DFT results

formula, space group, case, theory, result, measured
Ba8Pt4Sr, C2/m, -, r²SCAN, energy above hull 27 meV/atom; cohesive energy 3.79 eV/atom; states at Fermi level 0.52 per eV per atom; unenhanced Sommerfeld coefficient 16.0 mJ/(mol K²); density 5.47 g/cm³; formation energy with spin-orbit coupling -0.606 eV/atom, -
LaNi2Ge, R-3m, -, r²SCAN, energy above hull 27 meV/atom; cohesive energy 4.84 eV/atom; states at Fermi level 0.61 per eV per atom; unenhanced Sommerfeld coefficient 5.72 mJ/(mol K²); density 7.58 g/cm³, -
AlNi2Pd, P4/mmm, -1% uniaxial strain along [001], PBEsol+DMFT, electronic heat capacity coefficient γ 21.968 mJ/(mol K²), -
CaLaPdZn, Amm2, -, r²SCAN, energy above hull 21 meV/atom; cohesive energy 3.44 eV/atom; states at Fermi level 0.75 per eV per atom; unenhanced Sommerfeld coefficient 7.08 mJ/(mol K²); density 5.66 g/cm³, -
Ba6PdSb2, P-62m, -, r2SCAN+rVV10, energy above hull 79 meV/atom; cohesive energy 3.41 eV/atom; states at Fermi level 0.86 per eV per atom; unenhanced Sommerfeld coefficient 18.27 mJ/(mol K²); density 5.45 g/cm³; formation energy with spin-orbit coupling -0.811 eV/atom, -
γ-trizinc diphosphate (Zn3(PO4)2), -, -, r²SCAN, isochoric heat capacity (50 K) 43 J/(mol K); isochoric heat capacity (100 K) 101 J/(mol K); isochoric heat capacity (200 K) 176 J/(mol K); isochoric heat capacity (298 K) 221 J/(mol K); isochoric heat capacity (600 K) 285 J/(mol K); isochoric heat capacity (1000 K) 308 J/(mol K), Zn3(PO4)2 (phase not stated): heat capacity = 234.1 J/(mol K) (298 K)
CeRhSi3, I4mm, -, r²SCAN, energy above hull 0.0 meV/atom; cohesive energy 5.54 eV/atom; states at Fermi level 0.41 per eV per atom; unenhanced Sommerfeld coefficient 4.80 mJ/(mol K²); density 6.22 g/cm³, Sommerfeld coefficient = 110 mJ/(mol K²) (BaNiSn3 type)
AuCu2Sc4Zn, R-3m, -, r²SCAN, energy above hull 9 meV/atom; cohesive energy 4.05 eV/atom; states at Fermi level 0.70 per eV per atom; unenhanced Sommerfeld coefficient 13.12 mJ/(mol K²); density 6.57 g/cm³; formation energy with spin-orbit coupling -0.466 eV/atom, -
Cs3F9Ga2, P63/mmc, -, r²SCAN, vibrational entropy (50 K) 71 J/(mol K); vibrational entropy (100 K) 171 J/(mol K); vibrational entropy (200 K) 330 J/(mol K); vibrational entropy (298 K) 445 J/(mol K); vibrational entropy (600 K) 671 J/(mol K); vibrational entropy (1000 K) 846 J/(mol K), -
cubic O3SrV, -, -, "PBEsol+DMFT at 600 K, paramagnetic", "mass enhancement by DMFT 1.65; electronic heat capacity coefficient γ by DMFT, per formula unit 7.8 mJ/(mol K²); largest instantaneous local moment along one axis by DMFT 1.58 μB; paramagnet's largest lasting local moment along one axis by DMFT 0.39 μB; paramagnet's gap by DMFT 0.0 eV", "Sommerfeld coefficient = 8.2 mJ/(mol K²) (from about 0.5 to 20 K, by heat-pulse calorimetry, on a polycrystal)"
Al4NiRh3, P4/mmm, -, PBEsol+DMFT, electronic heat capacity coefficient γ 9.560 mJ/(mol K²), -
As2Mg2Y, P-3m1, -, r²SCAN, lowest optical phonon at the zone centre (negative if imaginary) 129.0 cm⁻¹; mean linear thermal expansion coefficient at 300 K 12.64 10⁻⁶/K; mean Grüneisen parameter at 300 K 1.529; heat capacity at constant pressure at 300 K 119.05 J/(mol K); entropy at 298.15 K 161.00 J/(mol K), -
AuSn2, R-3m, -, r²SCAN, energy above hull 60 meV/atom; cohesive energy 3.35 eV/atom; states at Fermi level 0.42 per eV per atom; unenhanced Sommerfeld coefficient 2.94 mJ/(mol K²); density 9.57 g/cm³; formation energy with spin-orbit coupling -0.044 eV/atom, "AuSn2 (Pbca): formation enthalpy = -42.5 kJ/mol (by solution calorimetry); AuSn2 (ε, orthorhombic, Pbca): density = 10.07 g/cm³"
BaFMgP, P4/nmm, -, r²SCAN, isochoric heat capacity (50 K) 22.0 J/(mol K); isochoric heat capacity (100 K) 53.2 J/(mol K); isochoric heat capacity (200 K) 82.4 J/(mol K); isochoric heat capacity (298 K) 91.2 J/(mol K); isochoric heat capacity (600 K) 97.6 J/(mol K); isochoric heat capacity (1000 K) 98.8 J/(mol K), -
Al4AuRu3, Pmmm, -, r²SCAN, energy above hull 0.0 meV/atom; cohesive energy 5.31 eV/atom; states at Fermi level 0.19 per eV per atom; unenhanced Sommerfeld coefficient 3.52 mJ/(mol K²); density 9.19 g/cm³; formation energy with spin-orbit coupling -0.731 eV/atom, -
Ag2S4SrTi, I222, -, r²SCAN, isochoric heat capacity (50 K) 80.8 J/(mol K); isochoric heat capacity (100 K) 129.6 J/(mol K); isochoric heat capacity (200 K) 170.4 J/(mol K); isochoric heat capacity (298 K) 184.0 J/(mol K); isochoric heat capacity (600 K) 195.2 J/(mol K); isochoric heat capacity (1000 K) 198.4 J/(mol K), -